[r2SCAN with HSE06 band edges] ZnV2O6 (zinc metavanadate) (Pbcn, #60), Nd replacing Zn, at the defect's most favorable μ limit: E_f(q = +1, EF = E_VBM) = -0.89 eV, E_f(q = 0, EF = E_VBM) = 1.98 eV
[r2SCAN] Sc2CoPt (Fm-3m, #225): volume-normalized absorption cross section of a small nanosphere in water (400–700 nm) = 19 μm²/μm³, volume-normalized absorption cross section of a small nanosphere in water (700–1350 nm) = 7.1 μm²/μm³
[r2SCAN] BiAlTaO6 (P312, #149): number of electrons in occupied 6s states per Bi atom = 1.5, occupied Bi 6s band centre relative to EF = -8.72 eV, number of electrons in occupied 6p states per Bi atom = 1.1, occupied Bi 6p band centre relative to EF = -4.80 eV, number of electrons in occupied 3p states per Al atom = 0.6, occupied Al 3p band centre relative to EF = -4.53 eV
[r2SCAN] AgZn6Ga5 (Pmmm, #47): volume = 16.7 Å³/atom
[r2SCAN+rVV10] C6H6N4 (P2_1/c, #14): volume = 9.4 Å³/atom [experiment: volume 10.06 Å³/atom (200 K, diffraction)]
[PBEsol] La3Pd2NiSn3 (10-10) (P-62m, #189), 19.7 Å thick film: surface energy per unit area = 1.18 J/m^2
[PET-OMAD-S (machine-learned potential)] PbCdSn2Te4 (P2/m, #10), neutral Cd-site vacancy, 32-atom cell, μi = μi(pure element): defect formation enthalpy ΔHf = 0.83 eV
[PBEsol] Bi2SbAsS6Se2 (P1, #1): volume = 28.6 Å³/atom
[r2SCAN+rVV10 shifted to the HSE06 gap] Rb6AlSb3 (P2_1/m, #11): computed onset energy in excess of the band gap Eg = 0.43 eV, direct-transition absorption onset at α = 10 × 10⁴ cm⁻¹ = 1.78 eV, α_direct at λ = 589 nm = 14 per μm, theoretical maximum power conversion efficiency of a 0.5 μm thick solar cell from direct absorption = 21.0 %
[r2SCAN] Ca2CuAu4Al3 (P-4m2, #115): lightness (L*) = 89, CIELAB red-green coordinate a* = -3, CIELAB b* = 8, C*ab = 9
[r2SCAN] HoTi2Ga4 (101) (I4/mmm, #139), terminated by 2 Ga over Ti: surface energy per unit area = 1.40 J/m^2
[r2SCAN with HSE06 band edges] CaZnO2 (Pna2_1, #33), Li replacing Ca (remark: further charges may be stable): (−/0) acceptor level above the valence band = 0.99 eV, (−/0) acceptor level below the conduction band = 2.85 eV
[r2SCAN] Lu8Te (P-62m, #189): formation energy per atom = -0.31 eV/atom
[rev-vdW-DF2] KRuAs (P4/nmm, #129): formation energy per atom = -0.35 eV/atom
[MACE-MPA-0 (machine-learned potential)] wurtzite CdO (P63mc), +1% uniaxial strain along [1-100] (remark: without LO-TO splitting): highest Γ-point phonon frequency = 417 1/cm [experiment: unstrained CdO (rocksalt, Fm-3m): highest zone-centre phonon 262 cm⁻¹ (infrared measurements)]
[r2SCAN] ZrSe (P6_3/mmc, #194): volume = 20.0 Å³/atom
[r2SCAN] AgPbSbS3 (P21/c): Sb NQCC (absolute value) = 217 MHz, highest Sb NQR frequency = 63.1 MHz
[r2SCAN+rVV10] Bi2Sn3Te6 (R3m, #160): average Bader volume of Bi = 27.8 Å³, average Bader volume of Sn = 27.2 Å³, average Bader volume of Te = 38.8 Å³
[r2SCAN] RbCrTiV2O8 (Cm, #8): computed Eg^dir = 0.70 eV
[r2SCAN+rVV10] Ba2SiS4 (P21/m): second-order elastic constant C11 = 61.2 GPa, second-order elastic constant C12 = 14.8 GPa, second-order elastic constant C13 = 27.1 GPa, second-order elastic constant C22 = 74.1 GPa, second-order elastic constant C23 = 20.8 GPa, second-order elastic constant C33 = 65.3 GPa
[r2SCAN] AgHg2InTeSe3 (Cm, #8): formation energy per atom = -0.36 eV/atom
[optB88-vdW] Ga2BSb3 (Imm2, #44) (remark: without LO-TO splitting): highest Γ-point phonon frequency = 494 1/cm
[r2SCAN] TiCoP (001) (Pnma, #62), terminated by Co over P: work function = 4.19 eV
[r2SCAN+rVV10] α-platinum dioxide (P-3m1, #164), for T = 300 K: force from third-order IFCs as % of that from second-order IFCs at classical thermal displacements = 11, percentage share of four-phonon interactions in the scattering of heat-conducting phonons = 4, percent of lattice heat conduction due to interband phonon tunneling = 0.00